Computed values

Crystal	Symmetry	System	Method	Electronic heat capacity coefficient γ [mJ/(mol K²)]	experiment
ZnNiRhCa2	Imm2	P = 3 GPa	PBEsol+DMFT	5.190	-
Ba2CuCl6	I4/mmm	-	PBEsol+DMFT	5.895	-
Co6CuAu	P2/m	-	PBEsol+DMFT	206.00	-
NbZr2S3Te3	P3m1	-	PBEsol+DMFT	17.163	-
Ti3Sn	-	(110) film, about 10 Å thick, with Si for the outermost Sn	PBEsol+DMFT	15.332	-
Ti6Sn2O	P-3m1	(0001) surface, 4.7 Å film	PBEsol+DMFT	32.022	-
Ti2CO	P4/mmm	-	PBEsol+DMFT	5.348	-
Mn2Fe2Ni3	R3m	-	PBEsol+DMFT	75.32	-
Nb3Pd	Cmmm	(010) surface, 8.7 Å film	PBEsol+DMFT	12.880	-
YCo2Ge2	I4/mmm	(100) surface, 3.9 Å film	PBEsol+DMFT	16.395	-
B20 NiSi	-	-	PBEsol+DMFT	1.442	NiSi (Pnma): Sommerfeld coefficient = 1.73 mJ/(mol K²)
Mn3NiP4	Pm	-	PBEsol+DMFT	15.208	-
MoP	P63/mmc	-	PBEsol+DMFT	2.306	MoP (P-6m2): Sommerfeld coefficient = 2.38 mJ/(mol K²) (from the heat capacity, on a single crystal)
A15 Mo3Ge	-	-	PBEsol+DMFT	5.352	-
Ni4MoV	Pmmn	-	PBEsol+DMFT	15.222	-
RuBaAs	P4/nmm	-1% (001) biaxial strain	PBEsol+DMFT	5.787	-